DFT results

Task: estimate the r²SCAN+U result for Bi2NiTeO8 [Cmmm].
Answer: d ln μ/d ln V of the magnetic moment μ 0.00 and bulk modulus 150 GPa

Task: estimate the DFT (r2SCAN) result for La3Cu2 [R-3] (remark: the magnetic order is undecided).
Answer: magnetic moment per atom 0.13 μB per atom

Q: What does r²SCAN+U give for BiScCr2O6 [R3]?
A: The effective mass of electrons is 2.00 m0.

Q: What does r²SCAN + SOC give for Cs4PdAs2S8 [P-1]?
A: The spin-orbit-induced spin splitting in the valence band is 0.00 meV, the coefficient α of the SOC-induced valence-band spin splitting is 0.00 eV Å, the CB spin splitting is 0.00 meV and the linear spin-splitting coefficient of the conduction band is 0.00 eV Å.

Q: What does HSE06 + SOC give for conduction-band electrons in Ba2ZrSe2S2 [I4/mmm]?
A: The thermoelectric power (TEP) at 300 K with doping of 1e+18 per cubic centimetre is -447 μV/K, the thermoelectric power (TEP) at 300 K with doping of 1e+19 per cubic centimetre is -249 μV/K and the thermoelectric power (TEP) at 300 K with doping of 1e+20 per cubic centimetre is -68 μV/K.

Q: What does DFT (r2SCAN) give for C40 vanadium disilicide [P6422]?
A: The longitudinal sound velocity is 9.24 km s⁻¹, the shear wave velocity is 5.86 km s⁻¹ and the T_Debye is 826 K.
In experiments on VSi2 (P6422), the longitudinal speed of sound is 8.757 km/s (ultrasonic), the transverse speed of sound is 5.54 km/s (by ultrasonic measurement) and the Debye temperature is 665 K (calorimetric, low-temperature specific heat).

Task: estimate the hybrid DFT (HSE06) result for RbMoSbO6 [Ima2].
Answer: computed energy band gap 3.90 eV

Q: What does DFT (r2SCAN) give for HfNb [P21/m]?
A: The density of states at the Fermi energy is 1.30 per eV per atom.

Task: estimate the hybrid DFT (HSE06) result for half-Heusler ZrIrAs [F-43m].
Answer: clamped-ion dielectric permittivity ε(∞) 15.0, refractive index 3.87, birefringence δ 0.000, normal-incidence reflectivity from ε∞ 0.347 and electronic part of the polarisability (αel) 11.3 Å³ per formula unit

Task: estimate the DFT (r2SCAN) result for MgTi4N5 [Immm] (remark: 100% if the elements aren't told apart).
Answer: Wulff area ratio A_{hkl}/A_total for the dominant form 67.2 %

Q: What does DFT (r2SCAN) give for Ba2Si3O8 (dibarium trisilicate) [P21/c] (600 K)?
A: The cubic anharmonicity of the forces at classical thermal amplitudes as a percentage of the harmonic term is 20, the percentage of the inverse lifetime of heat-carrying phonons due to four-phonon collisions is 24 and the tunnelling contribution as a percentage of thermal conductivity is 51.

Q: What does DFT (r2SCAN) give for K3NaZn2Sn2 [Pm]?
A: The average QTAIM atomic volume of K is 25.0 Å³, the average QTAIM atomic volume of Na is 13.7 Å³, the average QTAIM atomic volume of Zn is 31.7 Å³ and the average QTAIM atomic volume of Sn is 57.1 Å³.

Q: What does PET-MAD-S 1.6 (machine-learned potential) give for Mo3Ru3Ga2 [R3m]?
A: The incompressibility is 245 GPa.

Task: estimate the DFT (r2SCAN) result for LaMgCuP2 [P3m1].
Answer: largest thickness-shear coupling k² 6.1 %, maximum effective transverse piezoelectric coefficient e31,f 0.97 C/m² and highest piezoelectric harvester figure of merit 5.3 GPa

Q: What does r²SCAN+rVV10 give for niobium nitride (100) (Fm-3m) grown on alumina(01-12) (R-3c) (remark: this method failed a lab check: work of separation)?
A: The interface separation energy is 1.23 J m-2.

Task: estimate the DFT (r2SCAN) result for a neutral Zr monovacancy (VZr) (site 1 of 2) in Zr3Ti2N5 [I4/mmm] (50-site supercell).
Answer: density of states within about 0.4 eV of the Fermi energy 0.347 states/eV per atom

Q: What does DFT (r2SCAN) give for MgHfS3 [R3c]?
A: The G-modulus is 43 GPa and the modulus of elasticity in tension is 111 GPa.

Task: estimate the r²SCAN with HSE06 band edges result for interstitial H (H_i) in K2NiF4-type calcium orthosilicate (Δμ at the growth limit of lowest defect ΔHf).
Answer: formation energy in the +1 charge state with the Fermi level at the valence band maximum -0.76 eV, formation energy in the 0 charge state with the Fermi level at the valence band maximum 3.47 eV and formation energy in the -1 charge state with the Fermi level at the valence band maximum 6.16 eV

Q: What does DFT (r2SCAN) give for CaU3P4 [Cmmm]?
A: The reflectance at 450 nm is 35 %, the reflectance at 550 nm is 33 %, the reflectance at 633 nm is 32 % and the reflectance at 650 nm is 33 %.

Task: estimate the r²SCAN + SOC result for conduction-band electrons in ZnGeSe2 [P3m1].
Answer: maximum PF/τ at 300 K 23 ×10¹⁰ W/(m K² s), maximum PF/τ at 600 K 64 ×10¹⁰ W/(m K² s) and maximum PF/τ at 900 K 110 ×10¹⁰ W/(m K² s)

Q: What does r²SCAN with HSE06 band edges give for a substitutional K impurity at the Ba site (KBa) in Ba2LaSbO6 [R-3]?
A: The zero-phonon line energy E_ZPL for capture of an electron by the defect with charge 0 is 4.97 eV, the relaxation energy for electron capture in charge state 0 is 1.32 eV, the mean phonon energy ħω for electron capture at q = 0 is 52 meV, the lower-bound Huang-Rhys factor for capture of an electron by the defect with charge 0 is 25.4, the classical CC-diagram barrier to nonradiative electron trapping by a defect of charge 0 is 2.52 eV and the PL peak position for radiative electron capture by the 0 charge state is 3.65 eV.

Q: What does r²SCAN+rVV10 give for Zn3In2S6 [R3]?
A: The G-modulus is 25 GPa and the modulus of elasticity in tension is 65 GPa.

Task: estimate the SevenNet-0 (machine-learned potential) result for a neutral Li monovacancy (VLi) in LiNb2O4 [Pnnm] (relative to the pure elements, supercell of 28 atoms).
Answer: E_f 2.94 eV

Task: estimate the SevenNet-0 (machine-learned potential) result for Sr3CaCl8 [I4/mmm].
Answer: minimum optical phonon frequency ω_min at the Γ point (imaginary modes negative) 10.20 cm^-1